{"formula": "2H Cu3Al martensite", "xc": "DFT (r2SCAN)", "bulk modulus B [GPa]": 152}
{"formula": "Hf4MnFe3", "sg": "P4/mmm", "xc": "DFT (PBEsol)", "bulk modulus B [GPa]": 184}
{"formula": "Ta4FeGa", "sg": "P4/mmm", "xc": "DFT (r2SCAN)", "bulk modulus B [GPa]": 192}
{"formula": "Mg2LiAlSe4", "sg": "Cm", "xc": "DFT (PBEsol)", "bulk modulus B [GPa]": 42}
{"formula": "MoAl5", "sg": "R-3c", "xc": "DFT (r2SCAN)", "bulk modulus B [GPa]": 132}
{"formula": "CuMg14AlO16", "sg": "P4/mmm", "xc": "DFT (r2SCAN)", "bulk modulus B [GPa]": 167}
{"formula": "Sr2RhZn", "sg": "R3m", "xc": "DFT (r2SCAN)", "bulk modulus B [GPa]": 26}
{"formula": "Cs2Ce2Se5", "sg": "Cmce", "xc": "r2SCAN+rVV10", "bulk modulus B [GPa]": 38}
{"formula": "BeGa2Se4", "sg": "I-4", "xc": "r2SCAN+rVV10", "bulk modulus B [GPa]": 54}
{"formula": "LaLu3Pd2", "sg": "P4/mmm", "xc": "DFT (r2SCAN)", "bulk modulus B [GPa]": 59}
{"formula": "NH4Cl phase III", "expt.": "NH4Cl (solid, Pm-3m): bulk modulus 19.1 GPa (single crystal, 298 K, from single-crystal elastic constants, cubic)", "xc": "r2SCAN0", "bulk modulus B [GPa]": 26}
{"formula": "BaGd2O3", "sg": "C2/m", "xc": "DFT (r2SCAN)", "bulk modulus B [GPa]": 106}
{"formula": "Li2AuSn2", "sg": "I41/amd", "xc": "DFT (r2SCAN)", "bulk modulus B [GPa]": 55}
{"formula": "CaZn2O3", "sg": "Immm", "case": "on the lattice of SrZn2O3", "xc": "SevenNet-0 (machine-learned potential)", "bulk modulus B [GPa]": 89}
{"formula": "thiospinel CuTi2S4", "sg": "Fd-3m", "xc": "r2SCAN+rVV10", "bulk modulus B [GPa]": 103}
{"formula": "CeRhIn5", "sg": "P4/mmm", "expt.": "bulk modulus 78.4 GPa (tetragonal HoCoGa5 type, powder, 295 K, high-pressure x-ray diffraction)", "xc": "PET-OMat, Reuss's bound at 300 K, on a structure that the potential relaxed and DFT didn't", "bulk modulus B [GPa]": 63}